Computed values

TlBi₇O₈Cl₈ (P4mm, #99) | HSE06+D3 | formation enthalpy: -1.26 eV per atom
Ba₂ZnSbP (P2₁/m, #11) | r2SCAN | Frohlich parameter (hole): 0.87 | electron polaron coupling constant α: 1.1
NdAuSn (P63/mmc) | r2SCAN | absorptive part of the interband relative permittivity at 0.5 eV: 20 | absorptive part of the interband relative permittivity at 0.75 eV: 70 | absorptive part of the interband relative permittivity at 1 eV: 28 | absorptive part of the interband relative permittivity at 1.25 eV: 23 | absorptive part of the interband relative permittivity at 1.5 eV: 27 | absorptive part of the interband relative permittivity at 2 eV: 15
AlPO₂S₂ (P4₂/m, #84) | r2SCAN+rVV10 | formation enthalpy: -1.72 eV per atom
Hg4TeSe2S (I-42m), electrons | r2SCAN+SOC (remark: The undoped crystal's own electrons and holes change the coefficient by 10 μV/K or more up to 10¹⁸ per cm³ at 300 K, up to 10¹⁹ at 600 K and up to 10¹⁹ at 900 K, and the second set's often at heavier doping and lower temperature too. Those values hang on the gap, and on giving electrons and holes the same relaxation time. r2SCAN usually makes a gap too narrow. HSE06 gives these bands a gap of 0.03 eV) | thermoelectric power (TEP) at 300 K with doping of 1e+18 per cubic centimetre: -75 μV/K | thermoelectric power (TEP) at 300 K with doping of 1e+19 per cubic centimetre: -71 μV/K | thermoelectric power (TEP) at 300 K with doping of 1e+20 per cubic centimetre: -22 μV/K
Ca₂Al₂Sn₂O₉ (calcium aluminum tin oxide) (Pbcn, #60) | HSE06 | computed smallest valence-to-conduction band separation at the same k-point: 4.90 eV
C2H5N4O3PZn (P21/c) | r2SCAN+rVV10 | energy above the convex hull: 119 meV atom⁻¹ | cohesive energy per atom: 4.51 eV per atom | mass per unit volume: 2.21 g/cm3
Sr₃MgSi₂O₈ (C2/c, #15) | r2SCAN | electron band mass: 0.45 m_0
CrBr₂ (chromium bromide) (C2/m, #12) | r2SCAN+U+rVV10 | effective hole mass along a direction 36° from the a axis: 1.4 m_0 | hole effective mass at 36° from the normal to the ab plane: 24 m_0 | hole effective mass along the b axis: 32 m_0
GaN channel with an a-Si₀.₈Ti₀.₂O₁.₇₁N₀.₁₉ dielectric | r2SCAN with hybrid band edges (remark: a learned potential made the glass) | valence band discontinuity (barrier for holes): 1.201 eV
intermetallic AgCuAl₂ (I4̄m2, #119) | r2SCAN (remark: doubtful) | product of resistivity and electron mean free path along the c direction: 9.422 10⁻¹⁶ Ω m²
Y₆C₃Te₂ (R3̄m, #166) | r2SCAN (remark: the magnetic order is undecided) | net magnetic moment μ: 0.03 μ_B/atom
CuHf4N3 (R-3m) | r2SCAN | real part ε1 of the complex permittivity for 633 nm light: -9.4 | optical dielectric constant (imaginary part, 633 nm): 17
NiSb₂F₈ (C2/c, #15) | r2SCAN+U | elastic stiffness constant C46: -0.6 GPa
Th₂Se₅ (thorium selenide) (Pbcn, #60), substitutional tungsten on the thorium site (WTh) | r2SCAN, against HSE06's band edges | donor depth below Ec: 1.30 eV | defect acceptor level above the valence band edge: 1.00 eV | depth of the defect's deepest level from the nearer band edge: 0.36 eV
6H-perovskite Ba₃EuRu₂O₉ | HSE06 | computed band gap: 0.83 eV
La3S4 (I-43d), Br substituting for S, 1 in 16 | r2SCAN | lattice parameter a: 8.794 Å | average distance from the dopant site to its 9 nearest neighbors: 3.248 Å | relative change in volume per atom: 1.211 %
intermetallic Fe₃CoPt₄Ni₄ (Pmm2, #25) | PET-OMat-S (machine-learned potential) | incompressibility: 110 GPa
TlInNpCl6 (P42nm) | r2SCAN+rVV10 | absolute local spin moment on Np including SOC: 2.73 Bohr magnetons
LiCa₂Ge₃ (lithium calcium germanide) (Pnnm, #58) | r2SCAN | V/N: 22.3 Å3/atom; vs experimental value: volume = 22.54 Å³/atom (diffraction)
intermetallic Hf₄AlSn (I422, #97) | r2SCAN | magnitude of the Al quadrupole coupling constant: 9.38 MHz | frequency of the uppermost Al NQR line: 2.81 MHz | electric field gradient Vzz at Sn: 8.60 ×10²¹ V/m² | ηQ(Sn): 0.00
Y₂Mo₄O₁₅ (yttrium molybdenum oxide) (P2₁/c, #14), substitutional nitrogen on the oxygen site (NO), crystallographic site 4e at (0.26, 0.64, 0.38), synthesis conditions most favoring the defect | r2SCAN with HSE06 band edges (remark: further charges may be stable) | midgap formation energy: 4.28 eV
wurtzite BeO (P63mc), B on Be's site next to Li on Be's site | HSE06 (remark: some electrons of B_Be–Li_Be(-4) may be the host's own; B_Be–Li_Be(-4) may not be converged) | total magnetisation (charge state -4): 0 Bohr magnetons
SbTeCl (P3m1, #156) | HSE06+D3(BJ) | computed widest band gap in the vicinity of the Fermi level: 1.534 eV | computed occupied-unoccupied gap: 1.534 eV